Si replacing Al in TaFe$_{2}$Al (P4/mmm) (on 1 of 8 sublattice sites) was studied in SOGGA, where its calculated energy gap between occupied and unoccupied states equals 0.000 eV.
CuGa2PS2 (I-4m2) was studied in DFT-PBEsol, where its V/N equals 18.9 Å³/atom.
CsPbYO$_{3}$ (P2$_{1}$/m) was studied in hybrid DFT (HSE06), where its calculated bandgap energy equals 3.73 eV.
Mg$_{2}$Rh$_{5}$AlSi$_{2}$ (P4/mbm) was studied in DFT (r2SCAN), where its Mg-site V$_{zz}$ equals 0.83 ×10²¹ V/m², its η$_{Q}$(Mg) equals 0.83, its Mg quadrupolar coupling constant C$_{Q}$ (absolute value) equals 4.02 MHz, its Mg NQR frequency ν$_{NQR}$ (highest line) equals 1.09 MHz, its Al-site V$_{zz}$ equals 0.83 ×10²¹ V/m² and its η$_{Q}$(Al) equals 0.00.
Within DFT-PBEsol, Ba$_{2}$Au$_{6}$Ge$_{3}$ (P$\bar{6}$2m) is found to have a formation energy per atom of -0.46 eV/atom.
Within DFT (LDA), GaAl2Sb3 (Imm2) is found to have a V/N of 28.2 Å³/atom.
The (11$\bar{2}$0) surface of LaCo$_{2}$Al$_{9}$ (P6/mmm) (non-spin-polarized) was studied in DFT (r2SCAN), where its γ$_{surf}$ equals 1.50 J/m².
Within DFT (r2SCAN), CrFeIr$_{6}$ (Pmma) (remark: not the ground state) is found to have a formation energy per atom of -0.15 eV/atom.
Within DFT (r2SCAN), YRh$_{4}$Zn$_{8}$ (I4/mmm) is found to have an interband contribution to ε$_{2}$ at 3 eV of 11 and an interband contribution to ε$_{2}$ at 5 eV of 6.4.
Within MACE-MPA-0 (machine-learned potential), NbPt2 (I4/mmm) is found to have a lowest zone-centre optic mode frequency (negative when imaginary) of 107.7 cm^-1.
Within DFT (r2SCAN), ErUC2 (R-3m) is found to have a calculated density of 11.32 g cm⁻³, an energy relative to the most stable decomposition products of -24 meV/atom and a DOS at E$_{F}$ of 0.36 per eV per atom.
MgMnGa$_{4}$Se$_{8}$ (C2) was studied in r²SCAN+rVV10, where its G-modulus equals 21.8 GPa, its Young's modulus (Y) equals 55.6 GPa, its Poisson's coefficient ν equals 0.27, its calculated density equals 4.72 g cm⁻³, its B equals 40.9 GPa and its A$_{U}$ equals 1.2.
C$_{18}$H$_{20}$N$_{4}$O$_{4}$ (P1) was studied in r²SCAN+rVV10, where its V/N equals 8.7 Å³/atom. In experiments on it, the volume is 9.30 Å³/atom (100 K, diffraction).
Within PET-MAD-S 1.6 (machine-learned potential), Ba5SrLa2Cd8 (I4/mmm) is found to have a C$_{44}$ of 19.42 GPa, a Poisson's ratio (Hill) of 0.288, an aggregate compressional wave velocity V$_{P}$ of 2.887 km s⁻¹, a transverse elastic wave velocity in the polycrystal of 1.574 km s⁻¹ and a Debye temperature from elastic constants of 160.3 K.
Within DFT (r2SCAN), Sr$_{2}$Au$_{4}$Ge$_{3}$Sb (P$\bar{4}$m2) is found to have a dip position in the reflection spectrum of 580 nm and a reflectance R(λ$_{dip}$) of 42 %.
antarcticite (CaCl$_{2}$·6H$_{2}$O) was studied in r²SCAN+rVV10, where its n-type DOS effective mass equals 0.46 m₀, its effective density of states in the conduction band at 300 K equals 7.9e+18 per cm³, its energy offset of the second conduction band from the first equals 1.97 eV, its hole effective mass m$_{h}$* equals 2.4 m₀, its m$_{dh}$* equals 5.2 m₀ and its effective density of states in the valence band at 300 K equals 2.9e+20 per cm³.
Within MACE-MPA-0 (machine-learned potential), 27R-SiC (R3m) (+3% uniaxial strain along [1-100], other dimensions held) is found to have a strain energy of 13.28 meV/atom and a σ (uniaxial, tension positive) of 13.26 GPa.
Within DFT (r2SCAN), Cu2MnSe4 (Imma) (remark: metallic, and in good metals electrons carry most of the heat) is found to have a B/G of 3.28, a v$_{l}$ of 3.97 km s⁻¹, a transverse speed of sound of 1.85 km s⁻¹, an average speed of sound of 2.08 km s⁻¹, a Debye temperature (Θ$_{D}$) of 230 K and a minimum lattice contribution to the thermal conductivity of 0.58 W/(m·K).
Within a dielectric-dependent hybrid + spin-orbit coupling, the Y0.5La0.5ScO3/BaTiO3 interface on a (001) Y0.5La0.5ScO3 substrate (remark: this method failed a lab check: barrier for electrons) is found to have a conduction-band offset (BaTiO3 minus Y0.5La0.5ScO3) of -2.806 eV.
P$\bar{3}$m1 SrMg$_{2}$As$_{2}$(10$\bar{1}$1) with a Fm$\bar{3}$m SrSe(100) overlayer was studied in r²SCAN+rVV10, where its work of separation equals 0.679 J/m², its shortest interatomic distance across the interface equals 2.64 angstrom and its interfacial dipole shift equals -0.309 eV.
Ti$_{2}$PtCu (I4/mmm) was studied in DFT (r2SCAN), where its DOS at E$_{F}$ with SOC equals 0.87 per eV per atom and its atomization energy per atom with SOC equals 5.12 eV/atom.
Within DFT (r2SCAN), the (1 0 0) surface of CaLaRh$_{2}$N$_{2}$ (P$\bar{4}$m2) (outermost layer CaLaN, subsurface Rh$_{2}$N and, on the other side, outermost layer Rh$_{2}$N, subsurface CaLaN) is found to have a mean E$_{surf}$ of 1.74 J/m² and an average isotropic surface stress (positive = tensile) of 1.5 N/m.
Within DFT (r2SCAN), Sc$_{2}$NiSi (Amm2) is found to have a calculated density of 4.20 g cm⁻³, an energy relative to the most stable decomposition products of 55 meV/atom, a cohesive energy E$_{c}$ of 5.03 eV/atom and a DOS at E$_{F}$ of 0.52 per eV per atom.
Within DFT (r2SCAN), the (0 0 1) surface of FePt$_{2}$Cu (P4/mmm) (outermost layer 2 Pt, subsurface FeCu) is found to have a work function Φ of 5.30 eV.
Within vdW-DF2, PbGe$_{2}$C (P3m1) (cell parameters taken from SnGe$_{2}$C) is found to have a density of states N(E) averaged over approximately E$_{F}$ ± 0.2 eV of 0.304 states/eV per atom.
Within DFT (r2SCAN), Th$_{2}$ScAl$_{3}$ (P6$_{3}$/mmc) is found to have a N_6d(E$_{F}$) of Th in states/(eV·Th atom) of 0.53, a N_5f(E$_{F}$) of Th in states/(eV·Th atom) of 0.19, a N_3d(E$_{F}$) of Sc in states/(eV·Sc atom) of 0.53 and a N_3p(E$_{F}$) of Al in states/(eV·Al atom) of 0.13.
Hf$_{2}$CoPd (C2/m) was studied in DFT (r2SCAN), where its ρ × λ (worst axis) equals 33.8 ×10⁻¹⁶ Ω m².
omega-phase titanium (uniaxially strained by +1.5% along [0001]) was studied in HSEsol, where its lowest zone-centre optic mode frequency (negative when imaginary) equals 145.3 cm^-1.
Mn$_{2}$IrRh$_{2}$PtAl$_{2}$ (P$\bar{4}$m2) was studied in AM05, where its formation energy per atom equals -0.63 eV/atom.
La$_{8}$Sn$_{5}$Te (I$\bar{4}$) was studied in DFT (r2SCAN), where its magnetic moment equals 0.13 μ_B/atom.
Within MS2, K$_{2}$TaBr$_{6}$ (Fm$\bar{3}$m) (ε$_{biax}$ = +0.75% in the (001) plane) is found to have a density of states N(E) averaged over approximately E$_{F}$ ± 0.2 eV of 1.006 states/eV per atom.
Within HSE06+D3(BJ), ordered Hf$_{0.8}$Ti$_{0.2}$S$_{2}$ (P$\bar{3}$m1) is found to have a calculated largest energy gap near the Fermi level of 1.250 eV and a calculated energy gap between occupied and unoccupied states of 1.250 eV.